First-principles data

Compound & Symmetry & System & Functional & Remark & Theoretical band-gap energy [eV] & experimental value \\
\hline
Ti5VC6 & C2/m & - & DFT-r2SCAN & - & 0.0 & - \\
tetragonal LuMnF6 & I4/mmm & - & DFT-HSE06 & - & 3.2 & - \\
cubic KAg7Br12 & Im-3 & - & DFT-HSE06 & - & 0.0 & - \\
NiS & P42/mnm & - & DFT-HSE06 & - & 0.0 & NiS (hexagonal NiAs-type, low-temperature phase, P63/mmc): band gap 0.15 eV (single crystal, optical reflectivity) \\
GaI2 & C2/m & - & HSE06+D3(BJ) & - & 2.2 & - \\
tetragonal PtGaCrO6 & P42nm & - & DFT-HSE06 & - & 0.0 & - \\
orthorhombic FePd14Zn & Amm2 & - & DFT-HSE06 & - & 0.0 & - \\
Ba4Ag6F19 & I23 & - & DFT-HSE06 & - & 0.0 & - \\
monoclinic Ba3Ce2(CO3)5F2 & C2/m & - & DFT-HSE06 & - & 4.7 & - \\
monoclinic benzene (C6H6) & P21/c & (001)-plane biaxial strain: -3% & mTASK & - & 5.7 & - \\
hexagonal HfMo2N3 & P6322 & (10-10) surface plane, d_slab = 8.7 Å & rMS-RPBEl & - & 0.0 & - \\
trigonal Na2ThAs2 & P-3m1 & (10-11) surface plane, d_slab = 17.2 Å & DFT-HSE06 & - & 0.6 & - \\
monoclinic CsLiCl2F8 & C2/m & - & DFT-HSE06 & - & 5.2 & - \\
trigonal Ra3CaU2O9 & P-3m1 & - & DFT-HSE06 & - & 3.9 & - \\
orthorhombic Fe2CrWN4 & Cmcm & - & DFT-r2SCAN & - & 0.0 & - \\
tetragonal ScHfSn & P4/nmm & - & DFT-PBEsol & - & 0.0 & - \\
triclinic Na2MnAuBr6 & P1 & - & r²SCAN+U+rVV10 & - & 0.1 & - \\
NaCuO & I4/mmm & - & DFT-HSE06 & - & 2.7 & - \\
tetragonal TiRuIr2 & P4/mmm & - & DFT-HSE06 & - & 0.0 & - \\
triclinic Sc4La3BiO12 & P1 & (001)-plane biaxial strain: -1% & CAM-B3LYP & - & 7.6 & - \\
trigonal NaMnAlF6 & P-31c & - & DFT-HSE06 & - & 6.5 & - \\
rhombohedral CaLaNS & R3m & - & DFT-HSE06 & - & 2.9 & - \\
monoclinic Nd(S2O7)(HSO4) & P21/c & - & DFT-HSE06 & 4f levels left out & 7.5 & - \\
monoclinic Ba2CPNIBr & Cm & 1:1 superlattice & GW (G₀W₀@HSE06) & - & 4.5 & - \\